Calculated properties

## YAl2N3 (yttrium aluminum nitride) (Cmc2_1), holes in the valence band
r²SCAN+SOC results
peak relaxation-time-normalized power factor at 300 K with S at least 100 μV K⁻¹ in absolute value: 7.6 ×10¹⁰ W/(m K² s)

## Dy3Au3Sb4 (dysprosium gold antimonide) (I-43d), 600 K
r2SCAN meta-GGA results
phonon thermal conductivity (κph): 0.67 W/(m K)
kL (no isotope scattering): 0.69 W/(m K)
lattice thermal conductivity at a grain size of 100 nm: 0.53 W/(m K)
thermal diffusivity α (lattice only): 0.39 mm²/s
CV/V: 1.71 MJ/(m³ K)
mode-heat-capacity-weighted average anharmonic linewidth as a percentage of frequency: 3.6

## La2 O7 Sb1 Tl1 (Imma)
r2SCAN meta-GGA results
effective mass of electrons: 0.41 m0

## Zr5Ga (P4/mmm)
r2SCAN meta-GGA results
mean net atomic charge of Zr from Bader analysis: 0.25 e
mean net atomic charge of Ga from Bader analysis: -1.21 e

## LaRu2Sb2 (lanthanum ruthenium antimonide) (P4/nmm)
r2SCAN meta-GGA results
R at λ = 450 nm: 38 %
R at λ = 550 nm: 48 %
R at λ = 633 nm: 51 %
R at λ = 650 nm: 52 %

## γ-BaP2O6
r2SCAN meta-GGA results
elastic stiffness constant C44: 37.1 GPa
elastic stiffness constant C55: 22.1 GPa
elastic stiffness constant C66: 26.6 GPa
elastic stiffness constant C15: -8.3 GPa
elastic stiffness constant C25: 0.1 GPa
elastic stiffness constant C35: 11.7 GPa

## half-Heusler LuPtBi (F-43m)
r²SCAN+rVV10 results
longitudinal wave velocity vl: 3.58 km s⁻¹
shear-wave speed: 1.90 km s⁻¹
Debye temperature: 219 K
experiment: Debye temperature 190 K (cubic half-Heusler, calorimetric, specific heat)

## amorphous S0.42Te0.38Ge0.2
r²SCAN+rVV10 results
remark: a learned potential made the glass; the alloy has partly unmixed
material density: 4.04 g/cm³